Compound  Symmetry  System  Functional  Remark  Result  experiment
Rb3MoBr6  P21/c, no. 14  -  r2SCAN+U+rVV10  -  mean Bader charge on rubidium atoms 0.85 e; mean Bader charge on molybdenum atoms 1.57 e; mean Bader charge on bromine atoms -0.69 e  -
LuAc2SbO7  Imma, no. 74  -  r²SCAN  -  average volume per atom 15.2 Å3/atom  -
Co3PdSb12  R-3, no. 148  -  r²SCAN  -  DOS(E_F) (with SOC) 0.28 per eV per atom  -
R-3c PrAlO3(11-20) on F-43m InAs(110)  -  -  r2SCAN+rVV10 with HSE06 band edges  4f levels left out  barrier height for holes going from PrAlO3 to InAs -3.17 eV; barrier height for electrons going from InAs to PrAlO3 1.98 eV  -
Rb2Ag2HfSe4  C222  -  r2SCAN+rVV10  -  conduction-band effective mass 0.36 m_0  -
alpha-zinc pyrovanadate  -  at 4.5 GPa  PET-OMAD-S (machine-learned potential)  -  average volume per atom 11.5 Å3/atom  Zn2V2O7 (C2/m) at ambient pressure: volume = 12.71 Å³/atom (diffraction)
crystalline IrMo/a-HfO2 stack, with 4.5 O/nm² at the interface  -  -  r2SCAN with HSE06 band edges  a learned potential made the glass; doubtful  Schottky barrier Φ_p 3.114 eV  -
KSr4(BO3)3  Ama2, no. 40  -  r²SCAN  -  ΔE_hull 0.0 meV/atom; E_coh per atom 6.06 eV atom⁻¹; theoretical density 4.13 g/cm^3  density = 4.143 g/cm³ (powder, X-ray density, X-ray diffraction)
LaYO2  R-3m, no. 166  at 3 GPa  AM05  -  calculated bandgap 0.00 eV  -
Cs2Cr2O7  C2/c, no. 15  -  r²SCAN  -  ΔE_hull 0.0 meV/atom; E_coh per atom 4.61 eV atom⁻¹; theoretical density 3.63 g/cm^3  -
CsNaFe9(PO4)6F2  P-1  -  r2SCAN+U  -  average volume per atom 12.2 Å3/atom  -
C17H17ClN2O3  P-1, no. 2  -  r2SCAN+rVV10  -  splitting of the top two valence bands 0.01 eV  -
Mg2NiN2  C2/m  -1.5% biaxial strain in the (001) plane  r²SCAN  -  calculated bandgap 0.00 eV  -
RbAs  P212121, no. 19  -  HSE  -  calculated bandgap 1.29 eV  -
PtSe2/ZnPS3 vdW heterojunction  -  -  HSE06 with r2SCAN's spin-orbit shift  -  calculated band gap of ZnPS3 3.430 eV; calculated band gap of PtSe2 1.741 eV  -
Cu2InMnSe4  I-42m  -  PBEsol+DMFT  -  largest long-lived d-shell local moment in the paramagnetic state 4.345 Bohr magnetons; largest instantaneous d-electron local moment 4.409 Bohr magnetons  -
ordered Ba0.5Ca0.5Ge2  Immm, no. 71  -  r²SCAN  -  imaginary part of the dielectric constant due to interband transitions at 0.5 eV 44; imaginary part of the dielectric constant due to interband transitions at 0.75 eV 30; imaginary part of the dielectric constant due to interband transitions at 1 eV 17; imaginary part of the dielectric constant due to interband transitions at 1.25 eV 16; imaginary part of the dielectric constant due to interband transitions at 1.5 eV 9.7; imaginary part of the dielectric constant due to interband transitions at 2 eV 8.6  -
Ba2MgSeO6  Fm-3m, no. 225  -1.2% biaxial strain in the (001) plane  LDA  -  strain energy 2.742 meV/atom; average in-plane stress (σ_xx + σ_yy)/2 (tensile > 0) -2.931 GPa  -
Ti2Sn3  Cmce  -  r²SCAN  -  volume-specific absorption cross-section σ_abs/V of a small sphere in H₂O (400–700 nm) 12 μm²/μm³; volume-specific absorption cross-section σ_abs/V of a small sphere in H₂O (700–1350 nm) 4.1 μm²/μm³  -
Ti3GaC2 MAX phase  -  (10-10) slab  r²SCAN  -  surface energy γ 2.10 J/m²  -
SrMnCoAs2  F222, no. 22  -  GGA-PBEsol  -  theoretical density 6.552 g/cm^3; average nearest-neighbour interatomic distance 2.498 Å; a-axis lattice constant 5.481 Å; unit cell dimension b 5.488 Å; lattice parameter c 11.84 Å; avg. NN distance at the Co site (4 neighbors) 2.317 Å  -
Cs2NaTiOF5  I4mm  -  r2SCAN shifted to the HSE06 gap  -  absorption threshold for vertical transitions at α = 1 μm⁻¹ 5.98 eV; calculated excess of the optical onset over the energy gap 0.04 eV; absorption threshold for vertical transitions at α = 10 μm⁻¹ 6.85 eV; direct contribution to the absorption coefficient at 589 nm 0.00 per μm; theoretical maximum power conversion efficiency of a 0.5 μm thick solar cell from direct absorption 0.0 %  -
Mg2Pd3Sn3  P63/mcm, no. 193  Pb_Mg center, 1 in 8  GGA-PBEsol  -  substitutional energy 1.35 eV  -
Cs4VS4  P42/nmc, no. 137  -  r2SCAN+rVV10  -  total magnetic moment per atom 0.11 μ_B/atom  -
Cr3TeSe2  Cmcm, no. 63  (010) slab  r2SCAN+rVV10  -  workfunction 4.77 eV  -
Ca4IrCu  C2/c  (001) surface, 5.3 Å film  r2SCAN+D3(BJ)-ATM+SOC  doubtful  electronic DOS in a window of about ±0.2 eV centered on the Fermi energy 0.620 states/eV per atom  -
1T-HfS2  P-3m1  at 600 K  r2SCAN+rVV10  -  κ_lat 6.2 W/m-K; κ_L (isotopically pure) 6.2 W/m-K; lattice thermal conductivity κ_L for 100 nm grains 3.9 W/m-K; lattice thermal diffusivity (D_lat) 3.5 mm²/s; constant-volume heat capacity 1.80 MJ/(m³ K); mode-heat-capacity-weighted average anharmonic linewidth as a percentage of frequency 6.0  -
BiInS  C2/m, no. 12  (40-1) slab, Bi-terminated, with InS beneath  r2SCAN+rVV10  -  outward relaxation of surface Bi atoms relative to the slab center -0.07 Å  -
RhBi4Te  C2/c, no. 15  -  r2SCAN+rVV10  -  V_zz(Rh) -1.37 ×10²¹ V/m²; electric field gradient asymmetry η at the rhodium nucleus 0.04; V_zz(Te) -32.0 ×10²¹ V/m²; electric field gradient asymmetry η at the tellurium nucleus 0.65  -
C26H38N4NiO4  P-1  -  r2SCAN+rVV10  -  conduction-band effective mass 8.80 m_0  -
tetragonal perovskite monostrontium ruthenate  I4/mcm, no. 140  -1% uniaxial strain along [001]  PBEsol+DMFT  -  largest long-lived d-shell local moment in the paramagnetic state 1.175 Bohr magnetons; largest instantaneous d-electron local moment 1.832 Bohr magnetons; quasiparticle mass enhancement 2.514  -
TaMoZn4  F-43m  on the lattice of ZrMoZn4  r²SCAN  -  electronic DOS in a window of about ±0.2 eV centered on the Fermi energy 0.392 states/eV per atom; intraband plasma frequency ω_p (isotropic average) 3.335 eV; bulk resistivity × MFP, directional mean 18.77 10⁻¹⁶ Ω m²  -